First-principles data

In the lab, PtTe (P63/mmc) shows a volume of 19.93 Å³/atom (diffraction). At the r²SCAN level, PtTe (platinum telluride) (Cmcm, no. 63) shows a volume of 22.3 Å^3/atom.